Computed values

With HSEsol, we obtain for rocksalt VN in Fm-3m, no. 225 an elastic stiffness c33 of 700 GPa, an elastic stiffness c44 of 149 GPa and an elastic stiffness c66 of 149 GPa. In the lab, VN (Fm-3m) shows a C44 of 133 GPa (film, line-focus acoustic microscopy).
Calculations on Na2CdSnS4 in C2, no. 5 with SCAN yield a theoretical Eg^dir of 2.41 eV.
Calculations on LaMg2Ni9 in R-3m with DFT (r2SCAN) yield an imaginary part of the interband dielectric function at 3 eV of 10 and an imaginary part of the interband dielectric function at 5 eV of 8.5.
With DFT (r2SCAN), we obtain for Ag2CuSbS4 in I-42m (temperature: 300) a four-phonon contribution to the total scattering rate of heat-carrying phonons at 300 K (BTE, r2SCAN) of 32.0 % and a Λ50 at 300 K (phonon BTE, r2SCAN) of 7.7 nm.
Calculations on Np2AmO6 in P-3m1, no. 164 with DFT (r2SCAN) yield a magnetization M of 1.22 μB/atom.
With hybrid DFT (HSE06), we obtain for ScMoN3 in Ama2, no. 40 a theoretical Eg (direct) of 2.326 eV.
With r2SCAN+SOC, we obtain for Pd2Ge in P31m, no. 157 a mean density of states in a window of roughly ±0.4 eV centred on EF of 0.226 states/eV per atom.
Calculations on Zr3Co in Cmcm, no. 63 with DFT (r2SCAN) yield a V/N of 19.9 A^3/atom. When it is measured, the volume is 19.83 Å³/atom (diffraction).
Calculations on Hf3Co2Ni3 in P-62m, no. 189 with DFT (r2SCAN) yield a V/N of 14.4 A^3/atom.
With hybrid DFT (HSE06), we obtain for NaLuCl4 in Pbcn a theoretical Eg^dir of 6.51 eV and a theoretical fundamental gap including spin–orbit effects of 6.43 eV.
Calculations on TaCoNiAl in P3m1, no. 156 (3/3 superlattice) with DFT (r2SCAN) yield a polycrystalline longitudinal sound velocity of 5.668 km/s, a transverse elastic wave velocity in the polycrystal of 3.013 km/s and a Debye temperature from elastic constants of 425.4 K.
With r2SCAN with HSE06 band edges, we obtain for In on Sr's site in Sr2InTaO6 in C2/m a zero-phonon line for hole capture in charge state -1 of 3.01 eV, an E_rel (h⁺ capture at q = -1) of 1.34 eV, a ⟨ħω⟩ (h⁺ capture, initial q = -1) of 35 meV, a HR factor S, lower limit (h⁺ capture, charge state -1) of 38.0, a classical activation energy for non-radiative capture of a hole by the defect with charge -1 of 0.52 eV and an Eem (radiative h⁺ capture, initial charge -1) of 1.67 eV.